Simulation summary

HISS predicts that the LaRuFeP2 (100) surface (I-4m2) (7.8 Å thick layer) has a computed energy gap of 0.00 eV.

QSGW predicts that rock-salt rubidium iodide (geometry: r2SCAN-rVV10) has a computed energy gap of 7.39 eV. Experimentally, it has a band gap of 6.1 eV (rocksalt).

r2SCAN meta-GGA predicts that Pt2AgAu (R-3m) has a computed energy gap of 0.00 eV.

r2SCAN+rVV10 predicts that C17H11Cl2CuN3 (P-1) has a computed energy gap of 1.39 eV.

HSE06 hybrid DFT predicts that BaCuP (P2_13) has a computed energy gap of 1.50 eV.

GW (G0W0 from r2SCAN) predicts that K4ZnCdPbSn (Cm) has a computed energy gap of 0.65 eV.

HSE12 predicts that the Sr2SbBr (101) surface (I4_1/amd) (5.8 Å thick layer) has a computed energy gap of 1.95 eV.

r2SCAN meta-GGA predicts that CaNiB (P4/nmm) (treated as non-magnetic) has a computed energy gap of 0.00 eV.

GGA-PBEsol gives CdAg2ZrS4 (I-4) a computed energy gap of 1.46 eV.

HSE06 hybrid DFT predicts that K4Te3Se (Pm) has a computed energy gap of 1.48 eV.

HSE06 hybrid DFT predicts that In3GaAl2N6 (P3m1) ((0001)-plane biaxial strain: +2.4%) has a computed energy gap of 1.67 eV.

HSE06 hybrid DFT gives Sr3Br5Cl (P2/m) a computed energy gap of 5.64 eV.

HISS gives Ag12Al5Sn (P-62m) a computed energy gap of 0.00 eV.

HSE06 hybrid DFT predicts that TlUSe2Cl (P2_1/m) has a computed energy gap of 2.34 eV.

HSE06 hybrid DFT gives C7H7CoNO6 (C2/c) a computed energy gap of 3.75 eV.

HSE06 hybrid DFT gives KV4O10 (Cm) a computed energy gap of 0.00 eV.

r2SCANh predicts that C2H6Cl5SeTa (Cmc2_1) ((001)-plane biaxial strain: +1%) has a computed energy gap of 3.26 eV.

GGA-PBEsol predicts that Cs3Li3P2 (R-3m) has a computed energy gap of 1.34 eV.

PBEsol+DMFT predicts that Cu3Co4Si (I4/mmm) has a computed energy gap of 0.00 eV.

HSE06 hybrid DFT predicts that Na3SeF (Pm-3m) has a computed energy gap of 3.25 eV.

vdW-DF predicts that HfZr3O8 (P422) has a computed energy gap of 3.95 eV.

GGA-PBEsol gives PtIn2 (I4/mcm) a computed energy gap of 0.00 eV.

r2SCAN meta-GGA gives Hf4N (Pm-3m) (-1.5% strain applied along the [001] axis) a computed energy gap of 0.00 eV.

HSE06 hybrid DFT gives Zn3N2 (P63/mmc) a computed energy gap of 0.51 eV. Experimentally, Zn3N2 (Ia-3) has an optical gap of 1.28 eV (film, optical transmission).

GGA-PBEsol predicts that SrNi2Ge2 (Fmmm) has a computed energy gap of 0.00 eV. Measurements on SrNi2Ge2 (ThCr2Si2 type, I4/mmm) find a band gap of 0 eV (a metal, no gap).

r2SCAN+rVV10 predicts that Rb2(SH)I (P2_1/m) has a computed energy gap of 3.91 eV.

DD-r2SCANH with spin-orbit coupling gives Bi2O3 (P42/m) a computed energy gap of 1.46 eV. When Bi2O3 (phase not stated) is measured, the band gap is 2.8 eV (n-type).

SG4 predicts that L12 Mg3In (Pm-3m) has a computed energy gap of 0.00 eV. In experiments on it, the band gap is 0 eV (AuCu3 type, a metal, no gap).

r2SCAN meta-GGA gives Pd2PtAu2 (C2/m) a computed energy gap of 0.00 eV.

HSE06 hybrid DFT predicts that Nb2PdSe6 (C2/m) has a computed energy gap of 0.00 eV.

HSE06 hybrid DFT predicts that Fr2NaGdI6 (Fm-3m) has a computed energy gap of 3.96 eV.

HSEsol predicts that tungsten phosphide (P6_3/mmc) has a computed energy gap of 0.00 eV. In experiments on WP (B31, Pnma), the band gap is 0 eV (a metal, no gap).